First-principles data

- Fe5 Ga2 Ni1 (#139): GGA-PBEsol min. optical phonon freq. at Γ (imag. as negative) 101.9 cm-1
- B8 Cd12 Ge17 O58 (#81): revPBE+D3 atomic volume 11.3 Å³/atom [expt.: volume 11.02 Å³/atom (293 K, diffraction)]
- ScNiAl2 (Cmcm), (001) surface, 6.6 Å film: PBEsol+DMFT largest persistent d-electron local moment in the paramagnet 0.043 μB, largest instantaneous d-shell moment m_inst 0.993 μB, mass enhancement m*/m 1.053
- Ge3 Ni4 Te1 (#25): r²SCAN average Bader charge of Ni -0.14 e, average Bader charge of Ge 0.18 e, average Bader charge of Te 0.02 e
- Hf2 P1 Zn1 (#11): r²SCAN total DOS at the Fermi energy calculated with SOC 0.46 per eV per atom, E_coh (SOC) 5.06 eV/atom
- Mg2 Sr2 Zn15 (#166): r²SCAN interband part of Im ε(ω) at a photon energy of 0.5 eV 137, interband part of Im ε(ω) at a photon energy of 0.75 eV 66, interband part of Im ε(ω) at a photon energy of 1 eV 40, interband part of Im ε(ω) at a photon energy of 1.25 eV 37, interband part of Im ε(ω) at a photon energy of 1.5 eV 40, interband part of Im ε(ω) at a photon energy of 2 eV 28
- CdZn5Se6 (P3m1): GGA-PBEsol min. optical phonon freq. at Γ (imag. as negative) 27.65 cm-1
- Al1 Ga4 Ir1 (#140), -2.4% isotropic strain within the (001) plane: N12 atomic volume 15.6 Å³/atom